Computed values

Crystal	Space group	Theory	Result	measured
orthorhombic CuMnS2	Pna2_1, orthorhombic	r2SCAN	crystal density 3.99 g/cm^3; signed distance to the hull of all other phases (positive above) 25 meV atom⁻¹; E_coh per atom 3.94 eV/atom; DOS at E_F 0.40 per eV per atom	-
tetragonal RbCoAlAs2	P4_2/mmc, tetragonal	r²SCAN+rVV10	E_form -0.48 eV/atom	-
HfOS	P4/nmm	r2SCAN	crystal density 9.30 g/cm^3; signed distance to the hull of all other phases (positive above) 56 meV atom⁻¹; E_coh per atom 6.80 eV/atom	-
face-centered cubic lithium	-	MEAM (force field)	volume per atom 21.3 Å³/atom	volume = 21.35 Å³/atom (diffraction)
AuPb2	Fm-3m	r2SCAN	crystal density 11.98 g/cm^3; E_coh per atom 3.07 eV/atom; DOS at E_F 0.65 per eV per atom	-
2H-silver gallium oxide	P6_3/mmc, hexagonal	r²SCAN0	calculated electronic band gap 3.16 eV	AgGaO2 (α, delafossite, R-3m): band gap = 2.38 eV
LiTi4MoAl4	P4/m	r2SCAN	crystal density 4.21 g/cm^3; E_coh per atom 4.28 eV/atom; DOS at E_F 0.44 per eV per atom	-
tetragonal HgAu2SiTe4	I-42m, tetragonal	r²SCAN with spin-orbit coupling	r2SCAN+SOC band gap 0.00 eV; r2SCAN topological gap 0.00 eV	-